Calculated properties

Formula, Space group, System, Functional, Remark, Result, experiment
PdCuIn, I4mm, -, r2SCAN, -, elastic tensor component C11 134 GPa; elastic tensor component C12 132 GPa; elastic tensor component C13 124 GPa; elastic tensor component C33 187 GPa; elastic tensor component C44 53.6 GPa; elastic tensor component C66 71.7 GPa, -
Na₄Ge₂Te₅, P-1, -, r²SCAN+rVV10, -, elastic tensor component C44 12.7 GPa; elastic tensor component C55 11.9 GPa; elastic tensor component C66 12.6 GPa; elastic tensor component C14 -0.1 GPa; elastic tensor component C15 -0.2 GPa; elastic tensor component C16 1.1 GPa, -
Mg₄Ga₂N, I4₁/amd, -, r2SCAN, -, mean Mg Bader volume 6.1 Å³; mean Ga Bader volume 33.8 Å³; mean N Bader volume 21.0 Å³, -
Sr2Ir4Ga3Sn, P-4m2, -, r2SCAN, -, absorptive part of the interband relative permittivity at 0.5 eV 43; absorptive part of the interband relative permittivity at 0.75 eV 30; absorptive part of the interband relative permittivity at 1 eV 28; absorptive part of the interband relative permittivity at 1.25 eV 26; absorptive part of the interband relative permittivity at 1.5 eV 27; absorptive part of the interband relative permittivity at 2 eV 23, -
NdYbS3, Cmcm, at 600 K, r2SCAN, -, median group velocity of heat-carrying phonons along the direction of lowest thermal conductivity 1.2 km/s; median lifetime of heat-carrying phonons along the direction of lowest thermal conductivity 3.2 ps, -
ZnAl10O16, R3m, (0001) surface, r2SCAN, -, γ_surf 1.2 J/m2, -
Fd-3m Si(110) on F-43m AlP(110), -, -, r²SCAN+rVV10 with HSE06 band edges, -, valence band offset (Si relative to AlP) 1.13 eV; conduction band offset (Si relative to AlP) -0.0187 eV, the interface of AlP with Si: valence band offset = 1.35 eV (Si's edge is the higher)
(010) Mg₅VRh₆ surface, Cmmm, 12.9 Å film, N12, -, electron work function 3.7 eV, -
Ti₆In₂O, C2/m, -, r2SCAN, -, enthalpy of formation -0.8 eV atom⁻¹, -
ScPt₅, C2/m, -, r2SCAN, -, enthalpy of formation -0.7 eV atom⁻¹, -
CoTi₂O₂(PO₄)₂, P2₁/c, -, r²SCAN+U, -, magnetic moment per atom 0.2 μ_B/atom, -
AlGa₃O₄, C2, -, r2SCAN, -, theoretical density 4.714 g/cm³; average nearest-neighbor distance 1.909 angstrom; unit-cell parameter a 5.098 angstrom; unit cell dimension b 8.245 angstrom; length of lattice vector c 5.101 angstrom; β (conventional cell) 99.57 deg, -
Ba₃Ni₆V₂O₈(AsO₄)₄, P1, -, r2SCAN, -, B_0 71 GPa, -
Li2Ba4Cd3P6, Cmcm, (154) surface, r2SCAN, perhaps lowered by a distortion, γ_surf 0.7 J/m2, -
C₈H₂₄MnN₂Se₁₀Sn₄, I-4, -, r²SCAN+rVV10, -, 2p orbital population per N atom (occupied states) 2.3; centroid of the occupied N 2p PDOS (E_VBM = 0) -7.66 eV; 1s orbital population per H atom (occupied states) 0.6; centroid of the occupied H 1s PDOS (E_VBM = 0) -6.73 eV; 3d orbital population per Mn atom (occupied states) 5.3; centroid of the occupied Mn 3d PDOS (E_VBM = 0) -2.51 eV, -
InV₂O₅, C2/c, "temperature: 300, grain: 50", Boltzmann equation in r²SCAN, -, average relative linewidth ⟨Γ/ω⟩ at room temperature from the r2SCAN phonon Boltzmann equation 2.36 %; off-diagonal share of the lattice thermal conductivity at room temperature from r2SCAN Boltzmann transport 8.79 %, -
LaAs₂P₃, P2₁/m, -, r2SCAN, -, 4p orbital population per As atom (occupied states) 3.5; occupied As 4p band center relative to the Fermi level -3.45 eV; 3p orbital population per P atom (occupied states) 3.4; occupied P 3p band center relative to the Fermi level -4.77 eV, -
Ba₂PbO₄(001)/BaSnO₃(100) heterojunction, -, -, r²SCAN+rVV10 with HSE06 band edges, -, valence band offset (Ba₂PbO₄ relative to BaSnO₃) 0.164 eV; conduction band offset (Ba₂PbO₄ relative to BaSnO₃) -0.0107 eV, -
galena (PbS), Fm-3m, -, rVV10, -, unit-cell parameter a 6.032 angstrom, a = 5.93 Å (powder X-ray diffraction)
CsMnS₂, C2/c, -, r²SCAN+rVV10, -, principal EFG component V_zz at the Cs site 5.96 ×10²¹ V/m²; EFG asymmetry (Cs) 0.48; magnitude of the Cs quadrupole coupling constant 0.494 MHz; highest pure quadrupole resonance frequency of cesium 0.103 MHz; principal EFG component V_zz at the Mn site 0.32 ×10²¹ V/m²; EFG asymmetry (Mn) 0.38, -
Li₂SnSe₃, Cc, -, r²SCAN+rVV10, -, distance to the convex hull 0.0 meV per atom; cohesive energy per atom 3.42 eV atom⁻¹; theoretical density 4.05 g/cm³; SOC-corrected formation energy -0.947 eV atom⁻¹, "Li2SnSe3 (monoclinic): density = 4.078 g/cm³ (single crystal, calculated from X-ray cell)"
Sc8Ru2In, Imm2, -, r2SCAN, -, first-neighbor distance r(Sc–Ru) 2.55 angstrom; first-neighbor distance r(Sc–In) 2.85 angstrom, -
KScP₂S₆, Fdd2, -, r²SCAN+rVV10 shifted to the HSE06 gap, -, refractive index in the long-wavelength limit 2.11; ε_∞ 4.43; real part of the complex refractive index at 589 nm 2.20; Δn (long-wavelength limit) 0.144; refractive-index anisotropy at 589 nm 0.171; Abbe's number 15, -
Nb₃V₃Rh₂, R32, -, r2SCAN, -, elastic tensor component C11 344 GPa; elastic tensor component C12 149 GPa; elastic tensor component C13 167 GPa; elastic tensor component C33 321 GPa; elastic tensor component C44 119 GPa; elastic tensor component C14 29.2 GPa, -
Pd₆CuAs, I4/mmm, -, r2SCAN, -, shear modulus μ 42.5 GPa; Young's modulus (Y) 118 GPa; lateral contraction ratio ν 0.39; theoretical density 11.1 g/cm³; bulk modulus B 173 GPa; universal elastic anisotropy (A_U) 2.6, -
Na₃PaU₂Se₆, C2/m, -, r²SCAN+rVV10, -, modulus of the Pa atomic spin moment with SO coupling 1.12 μB; modulus of the U atomic spin moment with SO coupling 2.49 μB, -
Ir₆SiGe, I-42m, "+2.25% uniaxial strain along [001], other dimensions held", r²SCAN-L, -, calculated band gap 0.0 eV, -
Sr3Mg2P4, C2/m, -, r2SCAN, -, principal EFG component V_zz at the Mg site -0.79 ×10²¹ V/m²; EFG asymmetry (Mg) 0.70; magnitude of the Mg quadrupole coupling constant 3.79 MHz; highest pure quadrupole resonance frequency of magnesium 1.05 MHz, -
cubic CdSe(110)/CaCrO₄(101) heterojunction, -, -, r²SCAN+rVV10 with HSE06 band edges, -, valence band offset (CdSe relative to CaCrO₄) 1.73 eV; conduction band offset (CdSe relative to CaCrO₄) -0.435 eV, -
beta-trisilicon tetranitride, P6₃/m, Al–O complex (Al_Si–O_N), PBE0, -, "pair binding energy (Al_Si⁻¹ + O_N⁺¹ → (Al_Si-O_N)⁰, positive means attraction) 1.34 eV", -
MnAl3N4, P-43m, (331) surface, r2SCAN, -, γ_surf 2.0 J/m2, -
Hg₃UTe₂Br₆, C2/m, -, r²SCAN+U, -, average QTAIM charge of Hg 0.35 e; average QTAIM charge of U 2.25 e; average QTAIM charge of Te 0.16 e; average QTAIM charge of Br -0.61 e, -